1. In2S3 (R-3c): LDA volume 21.5 Å³ per atom; vs experiment: volume 21.83 Å³/atom (diffraction)
2. ordered InP0.6As0.4 (C2): r²SCAN volume 26.8 Å³ per atom
3. LaPdGaAl (R3m): optB88-vdW volume 21.8 Å³ per atom
4. CeCu2Pb2 (I4/mmm): GGA-PBEsol volume 22.2 Å³ per atom
5. calcite CaCO3 (R-3c): LDA volume 11.6 Å³ per atom; vs experiment: volume 12.29 Å³/atom (298 K, diffraction)
6. KAgSrCl4 (P21/m): r²SCAN+rVV10 volume 27.6 Å³ per atom
7. W3Ta (Pmm2): HSE volume 16.6 Å³ per atom
8. KAcTe4 (P4/nbm): r²SCAN+rVV10 volume 37.1 Å³ per atom
9. YNi2In5 (Immm): r²SCAN volume 20.7 Å³ per atom
10. Cs2KRbMg2Cd2Sb4 (Fmm2), -1.2% uniaxial strain along [100]: r²SCAN volume 35.3 Å³ per atom
11. PbHf5C3Ge3 (P3m1): PET-MAD-S 1.6 (machine-learned potential) volume 20.4 Å³ per atom
12. KCu4Sb2 (R-3m): r²SCAN volume 20.6 Å³ per atom
13. Zr8W (I4/mmm), +0.5% biaxial strain in the (001) plane: GGA-PBEsol volume 21.3 Å³ per atom
14. Nb2Co2SiGe (P-4m2), -1.2% uniaxial strain parallel to [001]: GGA-PBEsol volume 14.6 Å³ per atom
15. PtCoO2 delafossite, under biaxial strain of -1.2% in the (0001) plane: GGA-PBEsol volume 9.9 Å³ per atom
16. ZrTiNbN3 (P312): HSE volume 10.9 Å³ per atom